First-principles data

Crystal; Symmetry; Functional; Hydrostatic bulk modulus [GPa]; experimental value
Cu2AlBSe4; I-4; r²SCAN; 83.1; -
orthorhombic dibismuth triselenide; -; r2SCAN+rVV10; 28.3; Bi2Se3 (R-3m): bulk modulus 32.9 GPa (powder, equation-of-state fit)
intermetallic ScPd4Zn5; P4/mmm; r²SCAN; 133; -
intermetallic La2Zn3Al; Fmmm; r²SCAN; 54.2; -
CuTh2(PO4)3; C2/c; r²SCAN; 111; -